DFT results

compound  symmetry  system  functional  remark  theoretical bandgap [eV]  measured
K2NaIn3Cl6  C2/m  -  hybrid DFT (HSE06)  -  3.4  -
lanthanum tetraphosphate  C2/c  -  hybrid DFT (HSE06)  -  7.2  -
Na3NpZr2S6  C2/m  -  DFT (r2SCAN)  -  0.0  -
ZnN6  C2  -  hybrid DFT (HSE06)  -  5.2  -
hilgardite-type Eu2B5O9Cl  -  -  DFT (r2SCAN)  -  1.1  -
V3Si2O8  P21/c  -  hybrid DFT (HSE06)  -  0.7  -
Pr4B4O11F2  C2/c  -  hybrid DFT (HSE06)  4f levels left out  6.8  -
FeZrF6  P-1  -  hybrid DFT (HSE06)  -  3.9  -
CmSe2  Fm-3m  -  HSE03  -  0.0  -
SnSi5  Imm2  on the lattice of GeSi5  HSE03  -  0.5  -
Ca7Ge2NbN9  P21/m  -  DFT (r2SCAN)  -  2.6  -
ScPuCl5  C2/c  -  hybrid DFT (HSE06)  -  0.7  -
ZnPdF6  R-3  -  hybrid DFT (HSE06)  -  3.9  -
SrPbW2O8  I-4  on the lattice of BaSrW2O8  LC-ωPBE  -  10.4  -
SrZrxSn1−xO3 (x = 0.125)  I4/mcm  chemically disordered alloy  hybrid DFT (HSE06)  The cell didn't keep the structure that is given, since the atoms of one kind of site moved 0.38 Å together and its atoms lie 0.29 Å (rms) from their sites, so its values are those of a distorted form  3.9  -
CaTlSBr  R3m  -  r²SCANh  -  3.2  -
SbB2O4F  P32  -  hybrid DFT (HSE06)  -  5.7  -
In4NAs2Sb  R3m  -3% uniaxial strain along [0001]  TASK  -  0.0  -
AlBNSb  P3m1  at 6 GPa  r²SCAN+rVV10  -  0.0  -
RuTa3S8  Imm2  -  hybrid DFT (HSE06)  -  0.0  -
Cs4TeHI  I4mm  -  PBEsol+D3(BJ)  -  2.2  -
TlCdScF6  Imma  -  hybrid DFT (HSE06)  -  6.2  -
Cs2VI2Br4  I4/mmm  -  hybrid DFT (HSE06)  -  1.1  -
Sr2LaPaO6  P21/c  -  hybrid DFT (HSE06)  -  5.4  -
Ca2BeO3  Cmcm  -  hybrid DFT (HSE06)  -  5.2  -
KNaLiAs  Pmn21  -  DFT (r2SCAN)  -  0.8  -
Rb3LiBr4  P4/nmm  -  hybrid DFT (HSE06)  -  4.8  -
Zr3Pd3Sb4  I-43d  -  hybrid DFT (HSE06)  -  0.8  -
cadmium selenochromite spinel  -  on the r2SCAN structure  PBE0  -  1.9  band gap 1.16 eV (20 K)
CaAgO2  Cmmm  -  hybrid DFT (HSE06)  -  0.0  -
CsZnP3O9  R3  -  hybrid DFT (HSE06)  -  7.0  -
indium antimonate  Cmcm  -  MS-PBEl  -  1.1  -